Computed values

Formula, Symmetry, Case, Functional, Remark, Result, experiment
tetragonal LaIr2SnAs, P4/nmm, -, r2SCAN meta-GGA, -, "ħω_p 3.54 eV; Fermi-surface rms average of vF 5.57 ×10⁵ m/s; ρλ 22.7 ×10⁻¹⁶ Ω m²; ωp,min 2.52 eV; max. plasma freq. 3.96 eV; ρλ product along the best axis 18.2 ×10⁻¹⁶ Ω m²", -
tetragonal Rb2MgBr4, I4/mmm, -, r²SCAN+rVV10, -, shear modulus 9.0 GPa; elastic modulus (E) 23.6 GPa; transverse contraction ratio 0.31; crystal density 3.66 g/cc; B 21.3 GPa; A^U 1.7, -
tetragonal Zn2GeSiAs4, I-4, electrons as charge carriers, r²SCAN+SOC, "The undoped crystal's own electrons and holes change the coefficient by 10 μV/K or more up to 10¹⁸ per cm³ at 900 K, and the second set's often at heavier doping and lower temperature too. Those values hang on the gap, and on giving electrons and holes the same relaxation time. r2SCAN usually makes a gap too narrow. HSE06 gives these bands a gap of 1.34 eV", (PF/τ)_max (300 K) 7.6 ×10¹⁰ W/(m K² s); (PF/τ)_max (600 K) 27 ×10¹⁰ W/(m K² s); (PF/τ)_max (900 K) 52 ×10¹⁰ W/(m K² s), -
orthorhombic Pb3Sn2S4Se, Imm2, "neutral Va_Sn center (site 2 of 2), relative to the pure elements, supercell of 30 atoms", PET-OMat-S (machine-learned potential), -, formation energy E_f 1.07 eV, -
orthorhombic Na2Te2O7, Imma, "Ag_Na center (site 1 of 2), 1 in every 8 substituted", HSEsol, doubtful, calculated max. energy gap near EF 1.118 eV, -
PtCo3, Pm-3m, -2.4% biaxial strain in the (110) plane, DFT-LDA, -, magnetic moment per atom 1.21 μB per atom, -
Ba2ZnMoO6, Fm-3m, O vacancy, r²SCAN with HSE06 band edges, further charges may be stable, "zero-phonon line for hole capture in charge state +1 2.77 eV; relaxation energy E_rel (hole capture, initial charge +1) 0.85 eV; average phonon energy ⟨ħω⟩ for hole trapping at a defect of charge +1 69 meV; HR factor S, lower limit (h⁺ capture, charge state +1) 12.4; classical barrier for nonradiative hole capture in charge state +1 1.08 eV; Eem (radiative h⁺ capture, initial charge +1) 1.92 eV", -
tetragonal TaRh2Al, P4/mmm, -, DFT-LDA, -, wavenumber of the lowest-lying optical phonon at the Brillouin zone centre (negative if imaginary) 136.4 1/cm, -
S, C2/m, -, DD-PBE0, -, calculated min. direct gap 2.078 eV, -
hexagonal Sc3RhGa3Ge2, P-62m, -, r2SCAN meta-GGA, -, imaginary part of the interband dielectric function at 0.5 eV 30; imaginary part of the interband dielectric function at 0.75 eV 8.5; imaginary part of the interband dielectric function at 1 eV 16; imaginary part of the interband dielectric function at 1.25 eV 20; imaginary part of the interband dielectric function at 1.5 eV 20; imaginary part of the interband dielectric function at 2 eV 20, -
YFe5P3, Pnma, -, r2SCAN meta-GGA, -, shear modulus 72.9 GPa; elastic modulus (E) 184 GPa; transverse contraction ratio 0.26; crystal density 6.39 g/cc; B 125 GPa; A^U 0.62, -
vacancy-ordered double perovskite Cs2TeI6, -, -, vdW-DF3-opt2, -, length of lattice vector a 11.620 Å, "a = 11.691 Å (single crystal, 293 K, single-crystal X-ray diffraction)"
BaSc2Te4, Pnma, "F on Te's site, site 4c at 0.09 0.25 0.57, in the growth that favours it most", r²SCAN+rVV10 with HSE06 band edges, -, formation energy E_f of the defect with charge +1 for a Fermi level at the top of the valence band 0.44 eV; formation energy E_f of the defect with charge 0 for a Fermi level at the top of the valence band 1.46 eV, -
tetragonal Y2TaIr4Ga3, P-4m2, -, r2SCAN meta-GGA, -, average Bader charge of Y 1.84 e; average Bader charge of Ta 1.38 e; average Bader charge of Ir -1.51 e; average Bader charge of Ga 0.33 e, -
monoclinic FeNiAs6, C2/m, -, r2SCAN meta-GGA, -, Fe 3d orbital occupancy per atom 7.1; occupied Fe 3d band centre relative to EF -1.62 eV; Ni 3d orbital occupancy per atom 8.7; occupied Ni 3d band centre relative to EF -2.96 eV; As 4s orbital occupancy per atom 1.7; occupied As 4s band centre relative to EF -11.15 eV, -
Sr2AlBiO6, I4/m, -, SCAN, -, calculated band gap Eg 1.36 eV, -